First-principles data

Ti3Ni3GeSi2 [P-62m] was studied in DFT (r2SCAN), where its electric field gradient V_zz at Si equals -0.54 ×10²¹ V/m² and its EFG asymmetry (Si) equals 0.00. orthorhombic TiRu2Al5 [Pmmm, no. 47] was studied in MACE-MPA-0 (machine-learned potential), where its compression modulus equals 157 GPa. Within hybrid DFT (HSE06), melt-quenched amorphous Sr0.4Si0.38Al0.22O1.49 (remark: a learned potential made the glass) is found to have a computed band gap (tail states included) of 5.291 eV. Within DFT (r2SCAN), Sr2GaSi [Amm2] is found to have a reflection dip wavelength λ_dip of 520 nm and a dip reflectivity R_dip of 38 %. Within DFT (r2SCAN), orthorhombic CrIr3Ru2 [Amm2, no. 38] (uniaxially strained by -0.5% along [010]) is found to have a lattice parameter along the a axis of 4.283 angstrom, a b-axis length of 2.691 angstrom, a length of lattice vector c of 14.07 angstrom, a mass per unit volume of 17.01 g/cc, a mean nearest-neighbour (NN) spacing of 2.632 angstrom and a shortest Ru nearest-neighbour distance of 2.611 angstrom. Within DFT (r2SCAN), the (01-15) facet of rhombohedral Ti4CN3 [R-3m, no. 166] (half a layer of Ti termination above N, Ti, N, Ti and C and, on the other side, half a layer of Ti termination above N, Ti and C) is found to have an average surface energy of 2.10 J m-2 and an average of the principal surface stresses (mean of both faces, tension positive) of 1.9 N/m. Within DFT (r2SCAN), orthorhombic TlAgTeO3 [Iba2, no. 45] is found to have a NLO coefficient d_powder of 5.32 pm/V, a largest second-harmonic generation d coefficient for all-parallel polarisations of 8.46 pm/V and a Miller's rule coefficient Δ of 0.062 pm/V. ZrCl4 [Pca21] was studied in r2SCAN+rVV10, where its cell volume per atom equals 27.1 Å^3/atom. When ZrCl4 (P2/c) is measured, the volume is 27.82 Å³/atom (diffraction). Within PET-OMat-S (machine-learned potential), tetragonal CaNiSn [P4/nmm, no. 129] (uniaxially strained by -1% along [001]) is found to have a cell volume per atom of 22.6 Å^3/atom. trigonal MgZn7O8 [P3m1, no. 156] (temperature: 300, mass of: Mg, mass: 40.1) was studied in Boltzmann equation in r2SCAN, with Mg's mass set to 40.1, where its r2SCAN Boltzmann-transport lattice thermal conductivity κ_lat at room temperature, averaged over x, y and z, with the mass of one element artificially changed equals 32.98 W/mK, its phonon thermal conductivity κ_ph in the highest-κ direction at room temperature, from the Boltzmann equation with r2SCAN and a modified mass for one element equals 37.23 W/mK, its minimum over directions of the lattice thermal conductivity κ_l at room temperature from r2SCAN Boltzmann transport with mass substitution on one element equals 30.85 W/mK, its ratio of maximum to minimum directional lattice thermal conductivity at room temperature from the Boltzmann transport equation with r2SCAN and an altered atomic mass for one element equals 1.21, its κ_lat (avg., isotopically pure, 300 K, r2SCAN-BTE, mass of one element modified) equals 36.06 W/mK and its average phonon linewidth-to-frequency ratio at room temperature from the r2SCAN Boltzmann transport equation with the mass of one element modified equals 0.85 %. trigonal TlCdCrF6 [P312, no. 149] was studied in vdW-DF2, where its hole effective mass m_h* harmonically averaged over directions equals 3.324 m0 and its maximum atom-resolved spin moment equals 2.710 μB. Within DFT (r2SCAN), tetragonal Y4TlIn3 [P4/mmm, no. 123] is found to have a g(E_F) of 0.54 per eV per atom. Within DFT (r2SCAN), SrRhO2 [Cmcm] is found to have a resistivity × MFP, worst axis of 517 ×10⁻¹⁶ Ω m² and a transport spin polarization of -3 %. Within DFT (r2SCAN), Hf5Rh4Cu [P4/mmm] is found to have a shortest Hf–Rh bond length of 2.79 angstrom and a shortest Hf–Cu bond length of 2.80 angstrom. tetragonal KBa4Be4V2O6(BO3)4ICl2 [P42nm, no. 102] was studied in DFT (PBEsol), where its lowest eigenvalue of the piezoelectric strain tensor d_3jk (field along polar axis 3) equals -1.2 pC/N, its k²_max (thickness-shear mode) equals 3.5 %, its highest e31,f of a substrate-clamped film equals 0.29 C m⁻² and its maximum energy harvesting figure of merit e31,f²/ε equals 1.0 GPa. AgIn2PS2 [I-4m2] was studied in hybrid DFT (HSE06) (remark: doubtful: it includes the strain energy of another functional's geometry), where its ΔH_f equals -0.46 eV/atom. Within DFT (r2SCAN), Hf5Rh4Zn [P4/mmm] is found to have an average volume of hafnium atoms by Bader partitioning of 13.9 Å3, an average volume of rhodium atoms by Bader partitioning of 21.3 Å3 and an average volume of zinc atoms by Bader partitioning of 18.4 Å3. Within r2SCAN+U, triclinic Na32Mn7GaO32 [P1, no. 1] is found to have a shear modulus of elasticity of 28 GPa and a Young's modulus of 72 GPa. Electron transport in rhombohedral Zn2InSbO6 [R3, no. 146] was studied in r2SCAN + SOC, where its peak τ-scaled power factor σS²/τ at room temperature equals 2.0 ×10¹⁰ W/(m K² s), its peak τ-scaled power factor σS²/τ at 600 K equals 5.4 ×10¹⁰ W/(m K² s) and its peak τ-scaled power factor σS²/τ at 900 K equals 9.8 ×10¹⁰ W/(m K² s). Within DFT (r2SCAN), Ba2Ni9B6 [R-3c] is found to have an interband contribution to ε_2 at 0.5 eV of 32, an interband contribution to ε_2 at 0.75 eV of 29, an interband contribution to ε_2 at 1 eV of 28, an interband contribution to ε_2 at 1.25 eV of 25, an interband contribution to ε_2 at 1.5 eV of 24 and an interband contribution to ε_2 at 2 eV of 17. tetragonal ScTi2SnC [P4/mmm, no. 123] was studied in DFT (r2SCAN), where its Ti NQCC (absolute value) equals 75.6 MHz, its highest Ti NQR frequency equals 16.2 MHz, its electric field gradient V_zz at Sn equals 4.24 ×10²¹ V/m², its EFG asymmetry (Sn) equals 0.01, its electric field gradient V_zz at C equals 0.86 ×10²¹ V/m² and its EFG asymmetry (C) equals 0.36. trigonal RhPt7Cu4 [P-3m1, no. 164] was studied in DFT (r2SCAN), where its plasma energy ħω_p equals 6.58 eV, its rms electron group velocity at E_F equals 5.03 ×10⁵ m/s, its figure of merit ρ_0λ equals 6.82 ×10⁻¹⁶ Ω m², its smallest intraband plasma frequency equals 4.32 eV, its largest intraband plasma frequency equals 7.46 eV and its electrical resistivity times electron mean free path (ρ·λ) for transport along the best axis equals 5.36 ×10⁻¹⁶ Ω m². Within DFT (r2SCAN), trigonal V4Si2CN [P-3m1, no. 164] is found to have an average volume of vanadium atoms by Bader partitioning of 8.8 Å3, an average volume of silicon atoms by Bader partitioning of 16.8 Å3, an average volume of carbon atoms by Bader partitioning of 10.4 Å3 and an average volume of nitrogen atoms by Bader partitioning of 9.6 Å3. tetragonal LiZrPdAl [P4/nmm, no. 129] was studied in PET-OMat-S (machine-learned potential), where its cell volume per atom equals 16.4 Å^3/atom.